| Crystal | Space group | System | experiment | Functional | Remark | Result |
|---|---|---|---|---|---|---|
| rutile GeO2 | P42/mnm | - | - | phonons at Γ and the response to a field (r2SCAN) | - | static dielectric constant used in AMSET 12.9; effective polar optical phonon energy 83 meV |
| silicon tetrafluoride | No. 15 | - | SiF4 (I-43m): volume = 15.83 Å³/atom (diffraction) | r2SCAN+D3(BJ) | - | volume per atom 14 A^3/atom |
| ZnCr3(SO4)6 | R3 | - | - | r2SCAN+U | - | average Bader volume per Zn atom 8.4 Å^3; average Bader volume per Cr atom 7.4 Å^3; average Bader volume per S atom 3.4 Å^3; average Bader volume per O atom 14.9 Å^3 |
| SnAu₁₀Sr | No. 47 | - | - | r2SCAN | - | reflectance at a wavelength of 450 nm 51 %; reflectance at a wavelength of 550 nm 55 %; reflectance at a wavelength of 633 nm 64 %; reflectance at a wavelength of 650 nm 66 % |
| Pb(111) on C(110) (diamond structure) | - | - | - | r2SCAN+rVV10 | - | interfacial spacing d 2.07 Å |
| CZTS | No. 121 | - | Cu2ZnSnS4 (I-4): formation enthalpy = -468 kJ/mol (at 298 K, by reaction calorimetry from simple sulphides) | r2SCAN | - | formation energy from the elements -0.6 eV/atom |
| Zn₂Ni₉Sc | No. 123 | - | - | r2SCAN | - | σ_abs/V for a small spherical nanoparticle in water at λ = 400–700 nm 17 μm²/μm³; σ_abs/V for a small spherical nanoparticle in water at λ = 700–1350 nm 3.6 μm²/μm³ |
| dithallium tritelluride | No. 9 | - | - | r2SCAN+D3 | D3 may have made this false | lattice parameter a 12.196 Å; unit-cell parameter b 6.798 Å; c 10.387 Å; β 121.56 degrees |
| Zn₃O₂H₂F₄ | No. 58 | - | - | HSE06 | - | calculated energy band gap 5.4 eV |
| WTaGe | No. 189 | - | - | r2SCAN | - | ρλ product along the least favorable axis 44.6 ×10⁻¹⁶ Ω m² |
| CuNiO2 | I4122 | +1% biaxial strain in the (100) plane | - | PBEsol | - | volume per atom 10 A^3/atom |
| C₄H₆N₄O₃S₂ | No. 2 | under biaxial strain of -1.5% in the (100) plane, other dimensions fixed | - | HSE06+D3(BJ) | doubtful | electron band mass 2.76 m_e |
| CaRhN | P42/mmc | - | - | PBEsol+DMFT | - | largest long-lived d-shell local moment in the paramagnetic state 0.089 Bohr magnetons; maximum instantaneous local moment of a d shell 1.233 Bohr magnetons; quasiparticle mass renormalization 1.124 |
| Sn₄Au₄Zr₂Hf | No. 121 | - | - | r2SCAN shifted to the HSE06 gap | - | ordinary-ray index of refraction at a wavelength of 589 nm 5.31; refractive index for 589 nm light polarised parallel to the c-axis 4.36 |
| AuPdCa₂ | No. 11 | - | - | HSE06 | - | near-Fermi-level density of states (DOS, window half-width ≈ 0.2 eV) 0.302 states/eV per atom |
| MoRh5In4 | P4/mmm | - | - | r2SCAN | - | reflectance at a wavelength of 450 nm 48 %; reflectance at a wavelength of 550 nm 54 %; reflectance at a wavelength of 633 nm 56 %; reflectance at a wavelength of 650 nm 57 % |